Simulation summary

- Na2HgF6 in P-1: r²SCAN calculated electronic band gap 0.00 eV
- VCl2 in Fd-3m: r²SCAN+U+rVV10 calculated minimum direct energy gap 3.13 eV
- CuIrPtZr in Pmmm: anisotropic Eliashberg theory in PBEsol T_c (aniso. Eliashberg) 0.0 K
- Bi2CuZr6 in P-62m: PBEsol with the coupling to phonons electronic specific heat coefficient γ 25.58 mJ/(mol K²)
- HNaO5Si2 in Cc: r²SCAN density ρ 2.25 g/cc, cohesive energy 5.49 eV/atom
- PbGeSeTe in R3m: GGA-PBEsol Debye temperature from elastic constants 212.6 K
- SrCaZnN2 in Cmcm: GGA-PBEsol (remark: doubtful) static dielectric constant κ 19.9
- B2O3 in C2: HSE06, on the structure from r²SCAN+rVV10, of the electrons alone, at long wavelengths HSE06 refractive index 1.478, Δn (HSE06) 0.087; vs measured: B2O3 (amorphous, glass): refractive index = 1.4654 (at 589 nm, 0.01 mol% Na2O); B2O3 (hexagonal, P3121): size of the birefringence = 0.033
- tetragonal Ba2O6TaY: HSE06 calculated electronic band gap 5.08 eV; vs measured: Ba2O6TaY (Fm-3m): band gap = 4.6 eV (powder, diffuse reflectance)
- LiLuI3 in P6322: r²SCAN+rVV10 atomic volume 32.2 Å³ per atom
- H6NaTcZr in F-43m: r²SCAN ΔE_f -0.38 eV/atom
- Bi5SbTe9 in Cm, nanosheet, 1 layer: PBE+D3(BJ) cleavage energy 0.44 J/m²
- GeO6Si2 in C222, -2.4% biaxial strain in the (001) plane, other dimensions held: SevenNet-0 (machine-learned potential) E_strain 13.20 meV per atom, mean in-plane stress (negative in compression) -6.075 GPa
- IrPRb in P4/nmm: vdW-DF3-opt2 atomic volume 28.1 Å³ per atom
- F2Zn in P-3m1: G0W0 from r²SCAN calculated electronic energy gap E_g in the G0W0 approximation 8.44 eV; vs measured: F2Zn (P42/mnm): band gap = 7.0 eV
- Cl5Cs2Mn in P4/mmm: HSE06 E_g (HSE06) 2.32 eV
- S2W, nanosheet, +2% biaxial strain in its plane: rev-vdW-DF2 calculated electronic band gap 0.00 eV
- ClOSc in Pmmn: DD-r²SCANH DD-r2SCANH minimum direct gap minus fundamental gap 0.00 eV
- CsCl-type RuSc: GGA-PBEsol (remark: doubtful: the k-mesh, or the interpolation on it, may be too coarse) electron-phonon resistivity at 300 K 7.9 micro-ohm cm
- H3KPtRb2 in P4/mmm: r²SCAN electronic dielectric permittivity ε_el (r2SCAN meta-GGA) 3.82
- NASICON-type AgO12P3Zr2: DD-r²SCANH with spin-orbit coupling calculated electronic band gap 7.60 eV
- SiC in P-6m2, sheet, 2 layers: rev-vdW-DF2 cleavage energy 0.47 J/m²
- SrLaGaO4 in I4mm: r²SCAN+rVV10 density ρ 6.48 g/cc, formation energy ΔE_cp relative to the most competing phases -18 meV per atom, cohesive energy 6.01 eV/atom; vs measured: SrLaGaO4 (K2NiF4 type, I4/mmm): density = 6.388 g/cm³
- GeMn2O5 in Pmmn: r²SCAN+U+rVV10 magnetic moment 0.00 μB per atom
- NNb in I41md: r²SCAN ΔE_f -1.30 eV/atom; vs measured: NNb (phase not stated): formation enthalpy = -246.7 kJ/mol, or -1.278 eV/atom (298 K)
- BCoNTh in P4/nmm: r²SCAN minimum over directions of the r2SCAN phonon-limited resistivity ρ at room temperature 12.98 micro-ohm cm, maximum-to-minimum directional resistivity ratio from the r²SCAN functional 1.71, phonon-limited resistivity at 77 K from the Ziman formula (r2SCAN) 1.61 micro-ohm cm, temperature coefficient of resistivity (TCR) due to electron-phonon scattering at room temperature, calculated with r2SCAN 0.443 % per K, Drude scattering time τ at room temperature 12.2 fs, r2SCAN plasma frequency 4.72 eV
- N2Sr2Zn in I4/mmm: GGA-PBE magnetic moment 0.00 μB per atom
- 2H-CrCuO2: r²SCAN+U energy lowering from the most stable collinear to a spiral spin structure 0.6 meV per magnetic atom, pitch length of the magnetic spiral 4 angstrom, canting angle from collinear alignment of the spin spiral's closest spins that rotate relative to each other 60 deg, spin-spiral twist rate q 808 ° per nm
- delta-CW: r²SCAN (remark: without LO-TO splitting) top zone-centre optical mode 619 cm-1
- CuRu2Ti in P4/mmm: PET-OMat-S (machine-learned potential) lowest optical-branch frequency at the BZ center (negative for an imaginary mode) 78.48 cm-1
- FMn2P2Rb3 in I4/mmm: r²SCAN density ρ 3.69 g/cc, formation energy ΔE_cp relative to the most competing phases 16 meV per atom, cohesive energy 3.23 eV/atom
- O3SrZn2 in Cmc21: PBEsol, for one domain at 0 K magnitude of the longitudinal piezoelectric coefficient d_33 along c 19.1 pC/N